First-principles data

HSE gives Ba2NiFe10Sn2O22 in P-3m1 a computed Eg^dir of 2.73 eV and a computed E_gap with SO coupling of 2.72 eV.

r²SCAN+rVV10 gives La2InGaSe5 in Cmc21 a computed Eg^dir of 0.64 eV.

HSE gives α-aluminum(III) oxide in R-3c (geometry optimized with r2SCAN) a computed Eg^dir of 8.10 eV. As measured, it has a band gap of 8.8 eV.

HSE predicts that NaTl2Br3 in Immm has a computed Eg^dir of 3.37 eV, a computed E_gap with SO coupling of 2.77 eV and a computed direct band gap with SOC of 3.14 eV.